Computed values

We ran r²SCAN+rVV10 on C6H7BrClN in P-1 and found that its m_e* at 5° from a is 2.7 m₀, its effective electron mass at 9° to the b* axis is 4.5 m₀ and its electron effective mass at 12° from the normal to the ab plane is 12 m₀. We ran rMS-RPBEl on V3TiC3 in R3m and found that its D(E) averaged from about 0.2 eV below to about 0.2 eV above E_F is 0.679 states/eV per atom. When TcTiKS3 in P21/m is calculated with HSE06, the calculated bandgap is 0.37 eV. When NbZr2Y3N6 in C2/m is calculated with r2SCAN, the reflectance dip wavelength is 400 nm and the reflectivity at the dip is 13 %. We ran r2SCAN on Y4InGe3 in Pmm2 and found that its ε″ (interband, 3 eV) is 13 and its ε″ (interband, 5 eV) is 9.3. When BiRbTe2 in R-3m is calculated with r²SCAN+rVV10, the energy separation between the two highest valence bands is 0.07 eV. We ran r²SCAN with HSE06 band edges on a Va_Ca center in Ca2Al2O5 (dicalcium aluminate) in Ima2 (remark: further charges may be stable) and found that its zero-phonon line (ZPL) for electron capture at q = -1 is 3.87 eV, its Franck–Condon shift for electron capture at charge -1 is 1.14 eV, its mean phonon energy ħω for electron capture at q = -1 is 67 meV, its Huang–Rhys factor S (lower bound, electron capture, q = -1) is 16.9, its classical barrier for nonradiative electron capture in the -1 charge state is 1.64 eV and its luminescence band maximum for radiative capture of an electron by the defect with charge -1 is 2.73 eV. We ran r²SCAN+rVV10 on WCu3As4 in P-6m2 and found that its average volume per atom is 16.2 A^3/atom. We ran r2SCAN on a S_i^0 center in Zn2Hg2S3Se in Cm (32-atom cell, from the pure elements) and found that its defect formation energy is 1.63 eV. When cubic perovskite TaSrO3 is calculated with r2SCAN, the unscreened Drude ħω_p is 5.01 eV, the lowest plasmon energy ħω_pl is 2.63 eV, the optical transparency window width ΔE above the plasmon is 1.83 eV, the localized surface plasmon resonance quality factor −ε_1/ε_2 at 633 nm is 3.4, the solar absorptance of an opaque sample is 35 % and the visible light transmission (VLT) through a 10 nm film is 85 %. We ran r2SCAN on Cr22WC6 in Fm-3m and found that its enthalpy of formation is 0.12 eV per atom. We ran r2SCAN on Sn6Rh7Y4 in Im-3m and found that its phonon energy ħω below which 50% of the resistivity ρ(77 K) arises is 12 meV. We ran PET-OMat-S (machine-learned potential) on BePbZn2S4 in I-42m and found that its average volume per atom is 21.3 A^3/atom. We ran r2SCAN on IrRu4La2B4 in Fmmm (remark: metallic, and in good metals electrons carry most of the heat) and found that its K/G is 2.26, its longitudinal sound velocity is 5.55 km/s, its transverse elastic wave velocity v_t is 2.93 km/s, its v_m is 3.27 km/s, its Debye temperature is 401 K and its minimum lattice thermal conductivity κ_min is 1.1 W/m-K. We ran r2SCAN on Pt9HfY2 in P4/mmm and found that its mean interband ε″ (800–2500 nm) is 15. When Ag3Te2Cl2 in C2/m is calculated with r²SCAN+rVV10, the mean interband ε″ (800–2500 nm) is 3.7. We ran r²SCAN+U+rVV10 on Rb3LiMn2Cl8 in P-3m1 and found that its hull distance is 61 meV per atom and its density is 2.76 g/cm3. When SnNa2K3P3 in Cmce is calculated with r²SCAN+rVV10, the centre of gravity of the occupied P 3p states with respect to the top of the valence band is -1.14 eV. When PdIrP in P4/nmm is calculated with r2SCAN, the bulk modulus K is 186 GPa. We ran PBEsol on HfS2 (hafnium disulfide) in Pca21 (remark: without LO-TO splitting) and found that its top zone-centre optical mode is 380 cm⁻¹. When HfS2 (1T, P-3m1) is measured, the highest zone-centre phonon is 337.4 cm⁻¹ (single crystal, 300 K, Raman scattering). When the (01-15) surface of BaNi2P2O8 in R-3 (outermost layer O, subsurface O) is calculated with r²SCAN+U, the surface energy σ is 0.86 J/m2. When AlInTeO6 in P-31c is calculated with r²SCAN shifted to the HSE06 gap, the threshold energy for direct absorption of 1 per micrometer is 4.19 eV, the calculated optical absorption onset relative to E_g is 0.25 eV, the threshold energy for direct absorption of 10 per micrometer is 5.77 eV, the 589 nm absorption coefficient due to k-conserving transitions is 0.00 per μm and the maximum theoretical PV efficiency for a 0.5-micrometer-thick absorber (direct absorption only) is 0.0 %. When C8H10Cl2N6Zn in C2/c is calculated with r²SCAN+rVV10, the hull distance is 152 meV per atom, the cohesive energy (E_coh) is 4.62 eV per atom and the density is 1.87 g/cm3. We ran r²SCAN+rVV10 on AuCsPo in Pmma and found that its NN Au–Po separation is 2.72 Å and its NN Cs–Au separation is 3.72 Å.